Calculated properties

Measurements on PtSe2 (1T monolayer, P-3m1) find a band gap of 1.79 eV (monolayer, film, scanning tunneling spectroscopy). Calculations on a two-dimensional structure of CdI2-type platinum(IV) selenide (2L) with r²SCAN yield a theoretical energy band gap of 0.36 eV.
With PBE, we obtain for hexagonal GdMg₂ (P6/mmm) a formation energy per atom of -0.08 eV atom⁻¹.
With PBE+U, we obtain for tetragonal Rb₅Fe₂VO₆ (I-42d) a formation energy per atom of -1.67 eV atom⁻¹.
With PBEsol, we obtain for TiTaRu2 (P4/mmm) an a-axis length of 3.064 Å, a lattice parameter c of 6.296 Å, a ρ_calc of 12.11 g cm⁻³ and a mean nearest-neighbor separation of 2.659 Å.
Calculations on a two-dimensional structure of monoclinic BiSb₃Se₂Te₄ (Cm) (1 monolayer) with PBE+D3(BJ) yield a mean nearest-neighbor separation of 2.981 Å, a thickness between the outermost atoms of 7.152 Å, an a-axis length of 4.190 Å and a b-axis lattice constant of 7.264 Å.
Calculations on triclinic SbAsTa₂O₈ (P1) with GLLB-SC yield a directionally averaged hole effective mass (harmonic mean) of 1.360 m0.
Measurements on Cd0.5Zn0.5Se (alloy, F-43m) find a band gap of 2.1 eV (experimental value quoted from Adachi's 2009 compilation). With HSE03, we obtain for trigonal ordered Cd₀.₅Zn₀.₅Se (P3m1) a theoretical energy band gap of 1.60 eV.
With PBE, we obtain for TbBi2O4I (P4/mmm) a formation energy per atom of -1.90 eV atom⁻¹.
Calculations on cubic trinickel silicide (Ni₃Si) (Pm-3m) with LDA (remark: doubtful) yield an average DOS within approximately ±0.2 eV of the Fermi level of 0.441 states/eV per atom.
With PBEsol, we obtain for cubic NaLi₂Sb (Fm-3m) a frequency of the lowest Γ-point optical mode (negative values denote imaginary frequencies) of 141.6 cm⁻¹, a direction-averaged lattice contribution to the thermal conductivity at room temperature of 3.544 W/mK and an average κL at room temperature (isotopically pure) of 3.631 W/mK.
With PBEsol, we obtain for CuAl (P-6m2) an elastic stiffness coefficient c13 of 81.21 GPa, an elastic stiffness coefficient c33 of 257.4 GPa, an elastic stiffness coefficient c44 of 52.84 GPa, a polycrystalline Poisson's ratio ν (Hill average) of 0.311, a polycrystalline P-wave velocity of 5.822 km/s and an aggregate shear-wave velocity VS of 3.050 km/s.
With r²SCAN, we obtain for cubic PtAg₃ (Pm-3m) a logarithmic moment ω_log of the Eliashberg spectral function at the r2SCAN level of 11.8 meV and a λep⟨(ħω)²⟩ with the r²SCAN functional of 25 meV².